formula & space group & system & theory & remark & result \\
\hline
Rb2AgAsS4 & P-1 & electrons & r2SCAN + spin-orbit coupling & - & maximum PF/τ at 300 K with a Seebeck coefficient of at least 100 μV/K in magnitude 4.1 ×10¹⁰ W/(m K² s) \\
Ba2SrH4Cl2 & I4/mmm & - & PBEsol ΔSCF, scaled to measurement & - & estimated lowest 4f→5d absorption energy of Ce³⁺ 2.16 eV \\
NaSi2O4(OH)·H2O & #43 & - & r²SCAN & - & effective mass of holes in the b direction 17 m₀; mh* (∥ a) 23 m₀; mh* (∥ c) 47 m₀ \\
C9H10N2S2 & #2 & - & r2SCAN+rVV10 & - & number of 3p electrons per sulfur atom in filled states 4.0; mean energy of the filled sulfur 3p states measured from the valence band edge -2.17 eV \\
intermetallic Zr3RhPd2Al3 & #189 & - & r²SCAN & metallic, and in good metals electrons carry most of the heat & B/G ratio 3.23; longitudinal speed of sound 5.48 km s⁻¹; transverse sound velocity 2.57 km s⁻¹; average sound speed v_avg 2.89 km s⁻¹; ΘD 331 K; minimum lattice thermal conductivity κ_min 0.87 W/m·K \\
Li3Dy2TmSe6 & C2/m & - & HSE & 4f levels left out & calculated band-gap energy 2.39 eV \\
ZnGa3ON3 & P1 & C on N's site, site 1a at 0.49 0.5 0.19, in equilibrium with the phases into which the crystal would decompose & r2SCAN with HSE06 band edges & - & defect formation energy of the +1 charge state for EF at the valence band edge 3.55 eV; defect formation energy of the 0 charge state for EF at the valence band edge 2.67 eV; defect formation energy of the -1 charge state for EF at the valence band edge 3.67 eV \\
neptunium nickel silicide NpNiSi3 & #107 & - & r²SCAN & - & neptunium 6d density of states at the Fermi energy per eV per neptunium atom 0.24; neptunium 5f density of states at the Fermi energy per eV per neptunium atom 0.56; nickel 3d density of states at the Fermi energy per eV per nickel atom 0.14; silicon 3p density of states at the Fermi energy per eV per silicon atom 0.13 \\